First-principles data

formula	symmetry	system	functional	remark	calculated band gap [eV]	measured
NaCl-type praseodymium monoxide	-	-	r²SCAN	4f levels left out	0.00	-
Rb3La2AcTe6	C2/m	-	HSE	-	2.34	-
LiPdIrF6	P-31c	-	r²SCAN	-	1.16	-
C32H16B2Co2O8	P-1, triclinic	+2.4% uniaxial strain along [100]	rVV10	-	1.65	-
ScAlN2	I41/amd	-	HSE	-	2.10	-
CaZrAsPO8	Cm, monoclinic	-	HSE	-	5.35	-
La2C2Te	C2/c, monoclinic	-	HSE	-	0.00	-
TaCr2C2	R-3m, rhombohedral	-	optPBE-vdW	-	0.00	-
RbYbSe2	R-3m	+0.5% biaxial strain in the (0001) plane	CAM-B3LYP	4f levels left out	5.69	-
InTaF6	R-3, rhombohedral	-	HSE	-	4.55	-
Pb5GeO8	P-1	+2% biaxial strain in the (001) plane, other dimensions held	HSE	-	3.26	-
TiPoO4	P21212, orthorhombic	-	r2SCANh	-	2.37	-
NaLiAg2HfS4	P-42m, tetragonal	-	WC	-	1.67	-
Li2ThSnCl8	P-1	-	HSE	-	4.27	-
O2BrF	Cc	at 2 GPa	vdW-DF-cx	-	1.70	-
magnesium bismuthide	I-42d, tetragonal	-	HSE	-	0.93	Mg3Bi2 (amorphous): optical gap = 0.26 eV (film, 85 K, as deposited, unannealed, optical absorption)
InPS2Se2	P1, triclinic	-	r²SCAN	-	2.36	-
BaPd2Zn3	Cmcm, orthorhombic	-	r²SCAN	-	0.00	-
C2H18HgN2O12S2	P-1	at 1 GPa	GW (G0W0@r2SCAN)	-	6.57	-
RbAt	Fm-3m	-	r2SCAN+rVV10	-	3.54	-
Zr3Rh2PdAlIn2	Amm2, orthorhombic	-	HSE	-	0.00	-
LaCuZn	P-6m2	-	r²SCAN	-	0.00	-
Rb2CeO3	C2/m, monoclinic	-	HSE	-	4.02	-
BaAgN	C2/c, monoclinic	+1.2% uniaxial strain along [010]	HSE	-	1.23	-
Sr3MgSi2O8	C2/c	-	HSE	-	6.58	Sr3MgSi2O8 (monoclinic P21/a, P21/c): band gap = 5.96 eV (powder, diffuse reflectance spectroscopy)
Cr2FeCo9N3	P-3m1	-	MS-B86bl	-	0.00	-
Ag2ZnAlS4	I-4, tetragonal	-	r²SCAN	-	0.00	-
CaGd2Po4	P2/m, monoclinic	-	HSE	-	0.95	-
CoNi2Al2	-	thin (10-11)-oriented layer, about 9 Å thick (on the ordered crystal's own axes), with In for the outermost Al	HSE	-	0.00	-
ZrPt2S4Se2	Cm	-	HSE	doubtful: the cells may differ in a second way, such as a distortion that only some of them made, so their differences needn't come from the stated change	1.43	-
α-molybdenum ditelluride	-	-	DD-r2SCANH with spin-orbit coupling	-	1.14	band gap = 1.0 eV (2H)
BaCu2GeS4	P3121, trigonal	-	HSE	-	2.39	band gap = 2.47 eV (powder)